DFT results

When NbTe4 (No. 130) is calculated with r²SCAN+rVV10, the elastic constant C11 is 85.5 GPa, the elastic constant C12 is 27.7 GPa, the elastic constant C13 is 12.4 GPa, the elastic constant C33 is 103 GPa, the elastic constant C44 is 14.8 GPa and the elastic constant C66 is 38.3 GPa. We ran DFT-r2SCAN on YAB (YAl3(BO3)4) (R32) and found that its elastic constant C11 is 418 GPa, its elastic constant C12 is 212 GPa, its elastic constant C13 is 99.0 GPa, its elastic constant C33 is 276 GPa, its elastic constant C44 is 75.6 GPa and its elastic constant C14 is 25.4 GPa. Experimentally, YAl3(BO3)4 (R32) has a C11 of 404.7 GPa (295 K, ultrasonic pulse-echo), a C12 of 211.4 GPa (295 K, ultrasonic pulse-echo), a C13 of 97.5 GPa (295 K, ultrasonic pulse-echo), a C33 of 270.9 GPa (295 K, ultrasonic pulse-echo) and a C44 of 74.9 GPa (295 K, ultrasonic pulse-echo). We ran DFT-r2SCAN on TiNbRu (Cmcm) and found that its elastic constant C11 is 387 GPa, its elastic constant C12 is 114 GPa, its elastic constant C13 is 122 GPa, its elastic constant C22 is 336 GPa, its elastic constant C23 is 156 GPa and its elastic constant C33 is 354 GPa. When Ag2HgGeTe3S (No. 8) is calculated with r²SCAN+rVV10 and r²SCAN, the elastic constant C11 is 44.4 GPa, the elastic constant C12 is 28.8 GPa, the elastic constant C13 is 36.0 GPa, the elastic constant C22 is 65.1 GPa, the elastic constant C23 is 33.4 GPa and the elastic constant C33 is 47.5 GPa. When LaWO4F (No. 12) is calculated with DFT-r2SCAN, the elastic constant C44 is 9.3 GPa, the elastic constant C55 is 22.6 GPa, the elastic constant C66 is 5.0 GPa, the elastic constant C15 is 13.3 GPa, the elastic constant C25 is -2.2 GPa and the elastic constant C35 is 1.4 GPa. When C12H28N6NiS2 (No. 2) is calculated with r²SCAN+rVV10, the elastic constant C24 is -2.4 GPa, the elastic constant C25 is -2.7 GPa, the elastic constant C26 is 4.6 GPa, the elastic constant C34 is 0.6 GPa, the elastic constant C35 is 2.4 GPa and the elastic constant C36 is 2.0 GPa. When Y3Ag4SnS8 (No. 166) is calculated with DFT-r2SCAN, the elastic constant C11 is 128 GPa, the elastic constant C12 is 57.5 GPa, the elastic constant C13 is 50.1 GPa, the elastic constant C33 is 83.1 GPa, the elastic constant C44 is 10.8 GPa and the elastic constant C14 is 2.2 GPa. When CaZn6Al (P4/mmm) is calculated with DFT-r2SCAN, the elastic constant C11 is 97.9 GPa, the elastic constant C12 is 37.6 GPa, the elastic constant C13 is 53.9 GPa, the elastic constant C33 is 97.5 GPa, the elastic constant C44 is 23.6 GPa and the elastic constant C66 is 18.4 GPa. We ran DFT-r2SCAN on ScTa3Fe8 (No. 160) and found that its elastic constant C11 is 315 GPa, its elastic constant C12 is 116 GPa, its elastic constant C13 is 98.5 GPa, its elastic constant C33 is 327 GPa, its elastic constant C44 is 96.1 GPa and its elastic constant C14 is -16.6 GPa. When orthorhombic perovskite TbRhO3 is calculated with DFT-r2SCAN, the elastic constant C11 is 376 GPa, the elastic constant C12 is 156 GPa, the elastic constant C13 is 201 GPa, the elastic constant C22 is 319 GPa, the elastic constant C23 is 126 GPa and the elastic constant C33 is 265 GPa. When NaPbAs (No. 186) is calculated with r²SCAN+rVV10, the elastic constant C11 is 59.4 GPa, the elastic constant C12 is 15.5 GPa, the elastic constant C13 is 20.9 GPa, the elastic constant C33 is 23.8 GPa and the elastic constant C44 is 15.1 GPa. When Pt2Cu2ZnGa2 (No. 12) is calculated with DFT-r2SCAN, the elastic constant C44 is 51.2 GPa, the elastic constant C55 is 49.0 GPa, the elastic constant C66 is 77.2 GPa, the elastic constant C15 is -23.4 GPa, the elastic constant C25 is 19.0 GPa and the elastic constant C35 is 2.6 GPa. We ran DFT-r2SCAN on ZrCu6Al6 (No. 71) and found that its elastic constant C44 is 75.7 GPa, its elastic constant C55 is 91.5 GPa and its elastic constant C66 is 83.7 GPa. We ran DFT-r2SCAN on ScHfCu2Al4 (Amm2) and found that its elastic constant C11 is 179 GPa, its elastic constant C12 is 108 GPa, its elastic constant C13 is 57.2 GPa, its elastic constant C22 is 204 GPa, its elastic constant C23 is 52.8 GPa and its elastic constant C33 is 238 GPa. We ran DFT-r2SCAN on Pr2(HPO3)3·H2O (No. 14) and found that its elastic constant C11 is 93.0 GPa, its elastic constant C12 is 31.3 GPa, its elastic constant C13 is 37.9 GPa, its elastic constant C22 is 63.5 GPa, its elastic constant C23 is 44.1 GPa and its elastic constant C33 is 124 GPa. We ran DFT-r2SCAN on BaAl3Ge (No. 107) and found that its elastic constant C11 is 77.5 GPa, its elastic constant C12 is 35.2 GPa, its elastic constant C13 is 47.4 GPa, its elastic constant C33 is 77.1 GPa, its elastic constant C44 is 49.1 GPa and its elastic constant C66 is 39.6 GPa. When Ni2PdZn8 (No. 12) is calculated with DFT-r2SCAN, the elastic constant C44 is 76.0 GPa, the elastic constant C55 is 29.6 GPa, the elastic constant C66 is 83.6 GPa, the elastic constant C15 is -7.6 GPa, the elastic constant C25 is 15.7 GPa and the elastic constant C35 is 4.2 GPa. When CuNiIrS4 (No. 74) is calculated with DFT-r2SCAN, the elastic constant C44 is 57.9 GPa, the elastic constant C55 is 54.6 GPa and the elastic constant C66 is 43.2 GPa. When Ca2Zn2As3 (C2/m) is calculated with DFT-r2SCAN, the elastic constant C44 is 44.7 GPa, the elastic constant C55 is 39.9 GPa, the elastic constant C66 is 25.4 GPa, the elastic constant C15 is -5.7 GPa, the elastic constant C25 is 2.8 GPa and the elastic constant C35 is -9.8 GPa. When Mg6Rh5Zn (No. 71) is calculated with DFT-r2SCAN, the elastic constant C44 is 79.8 GPa, the elastic constant C55 is 40.6 GPa and the elastic constant C66 is 76.6 GPa. We ran DFT-r2SCAN on SrPd2S4 (No. 11) and found that its elastic constant C46 is -10.4 GPa. We ran DFT-r2SCAN on Zr2NiCu3Si4 (No. 115) and found that its elastic constant C11 is 259 GPa, its elastic constant C12 is 96.1 GPa, its elastic constant C13 is 124 GPa, its elastic constant C33 is 266 GPa, its elastic constant C44 is 98.2 GPa and its elastic constant C66 is 96.5 GPa. When CaPt2Al2 (No. 139) is calculated with DFT-r2SCAN, the elastic constant C11 is 136 GPa, the elastic constant C12 is 87.9 GPa, the elastic constant C13 is 96.9 GPa, the elastic constant C33 is 176 GPa, the elastic constant C44 is 37.5 GPa and the elastic constant C66 is 39.6 GPa. We ran DFT-r2SCAN on Li4(OH)3Br (No. 11) and found that its elastic constant C11 is 48.6 GPa, its elastic constant C12 is 15.0 GPa, its elastic constant C13 is 16.8 GPa, its elastic constant C22 is 35.7 GPa, its elastic constant C23 is 13.8 GPa and its elastic constant C33 is 37.9 GPa. We ran DFT-r2SCAN on Y2O2(SO4) (No. 15) and found that its elastic constant C11 is 180 GPa, its elastic constant C12 is 110 GPa, its elastic constant C13 is 95.0 GPa, its elastic constant C22 is 222 GPa, its elastic constant C23 is 84.0 GPa and its elastic constant C33 is 207 GPa. We ran DFT-r2SCAN on Ag3SF (No. 146) and found that its elastic constant C15 is 1.4 GPa. We ran DFT-r2SCAN on Ba2Zn2AsPO (No. 8) and found that its elastic constant C11 is 120 GPa, its elastic constant C12 is 23.4 GPa, its elastic constant C13 is 35.8 GPa, its elastic constant C22 is 136 GPa, its elastic constant C23 is 39.2 GPa and its elastic constant C33 is 81.4 GPa. We ran DFT-r2SCAN on Ba4CuAu3 (No. 25) and found that its elastic constant C44 is 16.1 GPa, its elastic constant C55 is 13.7 GPa and its elastic constant C66 is 14.7 GPa. We ran r²SCAN+rVV10 on monoclinic TlGaS2 (C2/c) and found that its elastic constant C46 is 0.2 GPa. When FeRh5Al6 (Immm) is calculated with DFT-r2SCAN, the elastic constant C11 is 368 GPa, the elastic constant C12 is 124 GPa, the elastic constant C13 is 108 GPa, the elastic constant C22 is 371 GPa, the elastic constant C23 is 124 GPa and the elastic constant C33 is 366 GPa. We ran DFT-r2SCAN on Cu3Au2Zn4 (No. 12) and found that its elastic constant C46 is -1.6 GPa. We ran r²SCAN+rVV10 on ordered AgTe0.5Se0.5S (No. 9) and found that its elastic constant C44 is 9.9 GPa, its elastic constant C55 is 7.1 GPa, its elastic constant C66 is 14.5 GPa, its elastic constant C15 is -2.0 GPa, its elastic constant C25 is -7.3 GPa and its elastic constant C35 is -12.5 GPa.